DFT results

1. Ga$_{2}$Au$_{3}$LuO$_{6}$ (P6$_{3}$/mcm, #193): r2SCAN theoretical E$_{gap}$ 0.97 eV
2. ZnHgTe$_{2}$ (Pna2$_{1}$, #33): HSE06 theoretical E$_{gap}$ 1.00 eV
3. FeOTe (Pmma, #51): r2SCAN+rVV10 theoretical E$_{gap}$ 0.00 eV
4. beryllium telluride (F$\bar{4}$3m, #216), r2SCAN-optimized structure: HSE06 with spin-orbit coupling theoretical E$_{gap}$ 2.38 eV [experiment: band gap = 2.8 eV (indirect)]
5. Fe$_{2}$CuCl$_{8}$ (C2/m, #12): HSE06 theoretical E$_{gap}$ 2.39 eV
6. C18H10Cl2O2S2 (P-1), -3.6% uniaxial strain along [100]: optB88-vdW theoretical E$_{gap}$ 1.22 eV [experiment: unstrained C18H10Cl2O2S2 (P-1): optical gap = 2.08 eV (295 K, optical spectroscopy)]
7. SnIn$_{3}$MgP$_{5}$ (P2$_{1}$, #4): r2SCAN+rVV10 theoretical E$_{gap}$ 1.39 eV
8. Mg$_{3}$CdS$_{3}$Se (Pmm2, #25): revPBE0 theoretical E$_{gap}$ 4.23 eV
9. Ca3Ga4O9 (Cmm2): GW (G0W0@r2SCAN) theoretical E$_{gap}$ 5.35 eV
10. HfCu$_{2}$MgTe$_{4}$ (I$\bar{4}$2m, #121), (001)-plane biaxial strain: -3%: LMBJ theoretical E$_{gap}$ 1.06 eV
11. AlPt$_{2}$Ir$_{3}$Zr$_{3}$RbAs$_{3}$ (R3m, #160): r2SCAN theoretical E$_{gap}$ 0.00 eV
12. C6H5F3N2OS (Pnma): r2SCAN+rVV10 theoretical E$_{gap}$ 2.90 eV
13. orthorhombic NiPr$_{2}$O$_{4}$ (Cmce, #64): HSE06 (remark: 4f levels left out) theoretical E$_{gap}$ 3.40 eV
14. Al$_{5}$InN$_{4}$Sb$_{2}$ (R3, #146), at the lattice parameters of InAl$_{5}$N$_{4}$As$_{2}$: HSE12 theoretical E$_{gap}$ 0.80 eV
15. CdPb$_{4}$Se$_{2}$Te$_{3}$ (Cm, #8): HSE06 theoretical E$_{gap}$ 0.87 eV
16. monoclinic MoGd$_{2}$O$_{6}$: HSE06 theoretical E$_{gap}$ 3.46 eV [experiment: band gap = 3.28 eV (powder, absorption edge from reflection spectrum)]
17. MgLi$_{2}$H$_{4}$ (I4/mmm, #139): HSE06 theoretical E$_{gap}$ 3.34 eV
18. AgErTe$_{2}$ (P$\bar{4}$2$_{1}$m, #113): HSE06+D3 (remark: 4f levels left out) theoretical E$_{gap}$ 1.36 eV
19. RaSbO$_{2}$I (Cmcm, #63): HSE06 theoretical E$_{gap}$ 3.42 eV
20. Ac$_{2}$MgO$_{4}$ (I4/mmm, #139), (1 0 0) facet, slab thickness = 3.9 Å: HISS theoretical E$_{gap}$ 4.22 eV
21. PtHf$_{4}$Ge (P4/mcc, #124): r2SCAN theoretical E$_{gap}$ 0.00 eV
22. Al$_{2}$InCsBr$_{8}$ (R$\bar{3}$, #148): HSE06 theoretical E$_{gap}$ 4.40 eV
23. La7YO12 (Pm), +0.8% biaxial strain in the (001) plane: HSE06 theoretical E$_{gap}$ 3.82 eV
24. dihafnium sulfide (P6$_{3}$/mmc, #194): HSE06 theoretical E$_{gap}$ 0.00 eV
25. ReVSe$_{3}$Te (Pm, #6): vdW-DF2 theoretical E$_{gap}$ 0.00 eV
26. CI3F (Pnma): HSE06+D3(BJ) theoretical E$_{gap}$ 2.83 eV
27. silver gallium ditelluride (I$\bar{4}$2d, #122), (110)-plane biaxial strain: -3%: HSE06 theoretical E$_{gap}$ 1.35 eV [experiment: unstrained AgGaTe2 (chalcopyrite, I-42d): band gap = 1.32 eV (300 K)]
28. Ag$_{6}$TlF$_{12}$ (R$\bar{3}$, #148): HSE06 theoretical E$_{gap}$ 0.34 eV
29. C12H12Ag2N8Zn (P-421c): HSE06 theoretical E$_{gap}$ 4.97 eV
30. Sr2MgPd3Sb4 (P-4m2): HSE06 theoretical E$_{gap}$ 0.00 eV
31. NiYNaH$_{6}$ (F$\bar{4}$3m, #216): HSE06 theoretical E$_{gap}$ 0.91 eV
32. C$_{12}$H$_{10}$Cl$_{2}$N$_{4}$Zn (C2/c, #15): HSE06 theoretical E$_{gap}$ 4.39 eV